First-principles data

HSE06 predicts that Ca3(SO4)2(TeO3) (P1) has a calculated band-gap energy of 6.12 eV.
r2SCAN gives Li4AlB6 (P-6m2) a calculated band-gap energy of 0.00 eV.
r2SCANh predicts that PbHgP2Se6 (P21) has a calculated band-gap energy of 2.36 eV.
r2SCAN+rVV10 gives Sr(OH)I (Pnma) a calculated band-gap energy of 4.61 eV.
rVV10 predicts that Ga2AlN3 (I-4m2) (+1% biaxial strain in the (001) plane, other dimensions held) has a calculated band-gap energy of 2.26 eV. Measurements on Ga2AlN3 (alloy, P63mc) find a band gap of 4.09 eV (film, photoluminescence peak).
PBE0 gives 2H-CuGaO2 a calculated band-gap energy of 3.16 eV. When CuGaO2 (delafossite) is measured, the optical gap is 3.6 eV (direct absorption edge).
r2SCAN+rVV10 predicts that the HfGe2 (001) surface (Cmcm) (9.4 Å film) has a calculated band-gap energy of 0.00 eV. Experiment gives bulk HfGe2 (Cmcm) a band gap of 0 eV (a metal, no gap).
PBEsol predicts that LaSnTe3 (P4/nmm) has a calculated band-gap energy of 0.00 eV.
PBE gives the Li2MnCoAs2 (001) surface (P-4m2) (18.7 Å film) (remark: doubtful) a calculated band-gap energy of 0.00 eV.
GW (G₀W₀@PBE) gives α-NaFeO2-type KBiS2 a calculated band-gap energy of 2.19 eV. When it is measured, the band gap is 1.55 eV (powder, diffuse reflectance).
WC gives vacancy-ordered double perovskite Cs2TeI6 (at 0.5 GPa) a calculated band-gap energy of 1.15 eV. In experiments on Cs2TeI6 (Fm-3m) at ambient pressure, the optical gap is 1.5 eV (powder, 300 K, UV-visible absorption onset).
RPBE gives tetragonal PdO (P42/mmc) (at 5 GPa) a calculated band-gap energy of 0.00 eV. Experiment gives PdO (P42/mmc) at ambient pressure a band gap of 1.0 eV.